Simulation summary

We ran r²SCAN shifted to the HSE06 gap with spin–orbit coupling on BiI5K2O15 (space group Aem2) and found that its refractive index at 589 nm (along a) is 2.04, its refractive index at 589 nm (along b) is 2.09 and its refractive index at 589 nm (along c) is 2.05. We ran r2SCAN on IrNi (space group Pnma) and found that its net moment is 0.27 μB per atom. When Pm-3m MgPd(110) on R-3c NdAlO3(10-14) is calculated with r²SCAN+rVV10 (remark: this method failed a lab check: work of separation), the work of separation is 1.49 J/m². When O2Pt (space group R-3m) is calculated with rVV10 (remark: without LO-TO splitting), the top optical phonon is 538 cm⁻¹. In experiments on O2Pt (α, P-3m1), the highest zone-centre phonon is 560 cm⁻¹ (Eg, highest of Raman-active modes only, Raman scattering). When BaO6Te2 (space group Cmcm) (at 300 K) is calculated with r2SCAN, the lattice thermal conductivity is 1.8 W/(m K), the isotopically pure lattice thermal conductivity is 1.8 W/(m K), the lattice thermal conductivity in 100 nm grains is 1.6 W/(m K), the lattice thermal diffusivity is 0.82 mm²/s, the isochoric heat capacity is 2.18 MJ/(m³ K) and the heat capacity weighted anharmonic linewidth percent of frequency is 3.6. We ran r2SCAN on Ga2LiRu (space group Fm-3m) and found that its absorption of a small sphere in water (400 to 700 nm) is 21 μm²/μm³ and its absorption of a small sphere in water (700 to 1350 nm) is 5.2 μm²/μm³. We ran PBEsol+D3(BJ) on C10H6Br2CuI4N2 (space group P-1) (remark: doubtful: it includes the strain energy of another functional's geometry) and found that its energy of formation is -0.04 eV per atom. When PbFCl-type LaSF(001) grown on palmierite-type Ba3P2O8(0001) is calculated with r²SCAN+rVV10 with HSE06 band edges, the valence offset (film less substrate) is -1.24 eV and the conduction offset (film less substrate) is -5.94 eV. We ran HSE06 with spin–orbit coupling on electrons in CdBeTe2 (space group I-42d) and found that its highest power factor over relaxation time (300 K) is 17 ×10¹⁰ W/(m K² s), its highest power factor over relaxation time (600 K) is 55 ×10¹⁰ W/(m K² s) and its highest power factor over relaxation time (900 K) is 100 ×10¹⁰ W/(m K² s). When rhombohedral perovskite HgO3Ti (space group R-3c) is calculated with r²SCAN shifted to the HSE06 gap, the onset of direct absorption at 1 per μm is 3.32 eV, the computed onset above band gap is 0.52 eV, the onset of direct absorption at 10 per μm is 3.63 eV, the direct absorption at 589 nm is 0.00 per μm and the efficiency of an ideal solar cell 0.5 μm thick by direct absorption is 1.9 %. We ran HSE06 on a missing B atom (v(B)) in B2Ba4N4O (space group Cmce) and found that its transition level above valence band (+3/+2) is 0.04 eV, its transition level below conduction band (+3/+2) is 3.97 eV, its transition level above valence band (+2/+1) is 1.59 eV, its transition level below conduction band (+2/+1) is 2.41 eV, its transition level above valence band (+1/0) is 2.74 eV and its transition level below conduction band (+1/0) is 1.26 eV. When Br6In2KSc (space group R-3) is calculated with r²SCAN+rVV10, the hole mass (in the ab plane) is 2.8 m_e and the hole mass (along c) is 4.6 m_e. When C2Ge3Si (space group Imm2) (at 5 GPa) is calculated with r2SCAN, the lattice constant a is 3.335 Å, the lattice constant b is 3.527 Å, the lattice constant c is 15.20 Å, the density is 5.016 g/cm³, the mean distance to the nearest neighbour is 2.074 Å and the shortest distance from Si to its first shell of neighbours is 2.282 Å. When Ge2IrPd(100) (space group Pmn21) (7.3 Å film) is calculated with HISS+SOC, the computed band gap is 0.00 eV. When MnNb4Ru5 (space group C2/m) is calculated with r2SCAN, the Curie temperature is 324 K, the mean field temperature is 429 K, the Curie Weiss temperature is 429 K and the magnon bandwidth is 135 meV. We ran r2SCAN on CuNaO (space group I4/mmm) (at 300 K) and found that its median free path (heat carriers) is 29 nm, its median speed (heat carriers) is 2.1 km/s and its median lifetime (heat carriers) is 12 ps. When La6InGa (space group P4/mmm) is calculated with r2SCAN, the plasma frequency is 3.56 eV, the rms Fermi velocity is 3.45 ×10⁵ m/s, the resistivity times mean free path is 14.7 ×10⁻¹⁶ Ω m², the lowest plasma frequency is 3.56 eV, the highest plasma frequency is 3.57 eV and the resistivity times mean free path along best axis is 14.6 ×10⁻¹⁶ Ω m². We ran HISS on MgHg3ZnTe5 (space group R3m) (at 4.5 GPa) and found that its computed smallest direct gap is 1.174 eV. We ran r²SCAN+rVV10 shifted to the HSE06 gap on C10H24Br6Ga2P2 (space group P-1) and found that its onset of direct absorption at 1 per μm is 5.37 eV, its computed onset above band gap is 0.01 eV, its onset of direct absorption at 10 per μm is 5.70 eV, its direct absorption at 589 nm is 0.00 per μm and its efficiency of an ideal solar cell 0.5 μm thick by direct absorption is 0.0 %. When IrSnZr (space group P-62c) is calculated with r2SCAN, the energy of formation is -0.83 eV per atom. We ran r2SCAN on Hf2NNi (space group Cmcm) and found that its width of hyperbolic range is 0.00 eV and its mean interband ε2 from 800 to 2500 nm is 31. When R-3m Sb2Te2Se(0001) on R-3c GaF3(01-12) is calculated with r²SCAN+rVV10, the work of separation is 0.230 J/m², the shortest distance across is 3.07 Å and the interface dipole is -0.989 eV. We ran BEEF-vdW on BaO6SrTi2 (space group R3m) and found that its mean electron mass is 1.38 electron masses. When Br6Sn2Tl (space group C2/m) is calculated with r²SCAN+rVV10, the daylight through a 10 nm film is 91 %, the width of hyperbolic range is 1.73 eV and the mean interband ε2 from 800 to 2500 nm is 0.15. We ran r2SCAN on FLiNb2O6Yb (space group I-4m2) and found that its states at Fermi level with spin-orbit coupling is 0.54 per eV per atom. When a neutral missing Zr atom (v(Zr)) (site 1 of 4) in C4OZr8 (space group P-4m2) (26-atom cell) is calculated with r2SCAN, the density of states within about 0.4 eV of the Fermi level is 0.497 states/eV per atom. When Li2S3W (space group R-3c) is calculated with HSE06, the density of states within about 0.4 eV of the Fermi level is 0.356 states/eV per atom. We ran Stillinger-Weber (force field) on SZn (space group P3m1) and found that its volume is 19.7 Å³ per atom. Experiment gives SZn (16-layer polytype, P63mc) a volume of 19.78 Å³/atom (diffraction). We ran r2SCAN on MnS4Zn3 (space group P-43m) and found that its electron density of states mass is 0.27 m_e, its effective density of conduction states at 300 K is 3.5e+18 per cm³, its distance to the next conduction band of its spin is 0.15 eV, its hole mass is 0.88 m_e, its hole density of states mass is 3.3 m_e and its effective density of valence states at 300 K is 1.5e+20 per cm³. When BiCuOPd (space group P4/nmm) is calculated with MACE-MPA-0 (machine-learned potential), the bulk modulus is 59 GPa. When non-crystalline Ge8Se36S56 is calculated with r²SCAN+rVV10 (remark: a learned potential made the glass), the harmonic heat capacity (500 K) is 0.460 J/(g K) and the harmonic heat capacity (600 K) is 0.465 J/(g K). When an Al interstitial (Al(i)) in Al2MgO4 spinel is calculated with HSE06 (remark: further charges may be stable), the transition level above valence band (+1/0) is 7.09 eV and the transition level below conduction band (+1/0) is 0.09 eV.